Simulation summary

HfTi2O6 (C2/m), electrons by HSE06+SOC → highest power factor normalised by the relaxation time at 300 K with a Seebeck coefficient of magnitude no less than 100 microvolts per K 9.5 ×10¹⁰ W/(m K² s)
ordered Cd₀.₅Zn₀.₅S (No. 122), electrons by HSE06+SOC → 900 K Seebeck coefficient when doped to 1e+18 carriers per cubic centimeter -425 μV/K, 900 K Seebeck coefficient when doped to 1e+19 carriers per cubic centimeter -234 μV/K, 900 K Seebeck coefficient when doped to 1e+20 carriers per cubic centimeter -85 μV/K
Cr9FeB6 (I4/m) by r2SCAN meta-GGA → E_form -0.28 eV atom⁻¹
SrAlZn₂Si₂ (No. 164) by HSE06 hybrid DFT → minimum optical phonon frequency ω_min at the Γ point (imaginary modes negative) 91.28 1/cm
Fr₄CmO₄ (No. 12) by r2SCAN+rVV10 → b-axis hole effective mass 2.6 m_0, m_h* (2° from a) 24 m_0
Ti₅C₄O (No. 166) by r2SCAN meta-GGA (remark: metallic, and in good metals electrons carry most of the heat) → electronic thermal conductivity κ_e at 300 K estimated using the Wiedemann-Franz law 9.9 W/m·K, bulk-to-shear modulus ratio 1.45, longitudinal wave speed c_L 9.76 km/s, transverse acoustic velocity 5.85 km/s, average sound velocity 6.47 km/s, T_Debye 891 K, minimum lattice contribution to the thermal conductivity 2.6 W/m·K
Cu₂NiGeS₄ (No. 5) by r2SCAN meta-GGA → principal EFG component V_zz at the Ni site 5.53 ×10²¹ V/m², η_Q(Ni) 0.64, unsigned quadrupole coupling constant (QCC) of Ni 21.7 MHz, highest-frequency Ni NQR line 11.5 MHz
Cs₄Rb₄ZnHgBi₄ (No. 12), at 0.5 GPa by HSE06 hybrid DFT → lattice parameter along the a axis 21.31 angstrom, unit cell dimension b 6.363 angstrom, c-axis length 11.03 angstrom, ρ_calc 4.455 g/cm^3, mean nearest-neighbour distance 3.339 angstrom, shortest center-to-vertex distance in the Cs coordination polyhedron 3.801 angstrom
amorphous La63Ti37 oxide by r2SCAN+rVV10 (remark: a learned potential made the glass) → specific heat capacity in the harmonic approximation at 100 K 0.188 J/(g K), specific heat capacity in the harmonic approximation at 150 K 0.272 J/(g K), specific heat capacity in the harmonic approximation at 200 K 0.332 J/(g K), specific heat capacity in the harmonic approximation at 250 K 0.374 J/(g K), specific heat capacity in the harmonic approximation at 300 K 0.404 J/(g K), specific heat capacity in the harmonic approximation at 400 K 0.441 J/(g K)
CaZnOSe (No. 186) by r2SCAN meta-GGA → static dielectric constant ε_0 11.1
FeCo₂Zn (No. 123) by r2SCAN meta-GGA → slope of ln(magnetic moment) vs. ln(volume) 0.60, bulk modulus −V(∂P/∂V) 174 GPa
InS (No. 187) by r2SCAN+rVV10 (remark: without LO-TO splitting) → highest-frequency Γ mode without LO–TO splitting 296 1/cm; vs measured: InS (Pnnm): highest zone-centre phonon = 317.6 cm⁻¹ (single crystal, 300 K, Raman scattering)
ScRuAl5 (P4/mmm) by r2SCAN meta-GGA → elastic constant C11 215 GPa, elastic constant C12 35.7 GPa, elastic constant C13 72.2 GPa, elastic constant C33 191 GPa, elastic constant C44 87.8 GPa, elastic constant C66 51.7 GPa
MgPt₂Zn₆ (No. 12) by r2SCAN meta-GGA → free-carrier plasma energy without interband screening 6.48 eV, smallest eigenvalue of the unscreened plasma frequency tensor 5.70 eV, ħω of the lowest plasmon 14.86 eV, Q_LSP (−ε′/ε″) at 633 nm 0.41, total solar absorptance of an opaque surface 31 %, light transmittance τ_v of a 10 nm layer 23 %
GaTeBr (No. 36) by r2SCAN+rVV10 → hole effective mass along the a axis 0.42 m_0, m_h* (∥ c) 0.89 m_0, b-axis hole effective mass 2.8 m_0
Li₉Mg₂ZnO₃ (No. 164) by HSE06 hybrid DFT (remark: doubtful: it includes the strain energy of another functional's geometry) → E_form -0.80 eV atom⁻¹
wolframite-type NiMoO₄ (No. 13), uniaxial strain ∥ [010]: -0.8% by PBEsol+U+SOC → highest spin moment of any atom 1.758 Bohr magnetons, magnitude of the largest atomic orbital magnetic moment 0.194 Bohr magnetons; vs measured: unstrained NiMoO4 (C2/m): ordered moment = 1.45 μB (for Ni, 1.5 K, neutron powder diffraction)
Ca5Sb3Br (P63/mcm) by r2SCAN+rVV10 → calculated direct gap E_g,dir with spin-orbit coupling included 0.14 eV
CoSn₂ (110)/AlGaN₂ (010) [wurtzite (10-10)] by r2SCAN+rVV10 → shortest distance across the interface 2.21 angstrom, interface dipole 0.00 eV
amorphous Fe54Co34Zr12 by r2SCAN meta-GGA (remark: a learned potential made the glass; some cells are partly ordered; this method failed its lab check) → phonon thermal conductivity at 300 K 0.88 W/m·K
G-type La₂Si₂O₇ by r2SCAN meta-GGA → modulus of elasticity in shear 41.2 GPa, elastic modulus (E) 107 GPa, Poisson coefficient 0.30, ρ_calc 4.69 g/cm^3, bulk modulus −V(∂P/∂V) 86.3 GPa, elastic anisotropy (universal index) 0.48; vs measured: density = 4.71 g/cm³ (type G (pseudo-orthorhombic, P21/n), powder, X-ray density)
Sc₂Zn₁₅In₂ (No. 166) by r2SCAN meta-GGA → ρλ product along the least favorable axis 23.0 ×10⁻¹⁶ Ω m²
HgC₁₂N₆H₈Br₂ (No. 2) by r2SCAN+rVV10 → electron effective mass at 15° from the a axis 1.7 m_0, m_e* at 12° from c 3.2 m_0, m_e* at 2° from the (010) plane normal 23 m_0
WRh₂Pt₄ (No. 12) by r2SCAN meta-GGA → average QTAIM charge of W 1.33 e, average QTAIM charge of Rh -0.08 e, average QTAIM charge of Pt -0.29 e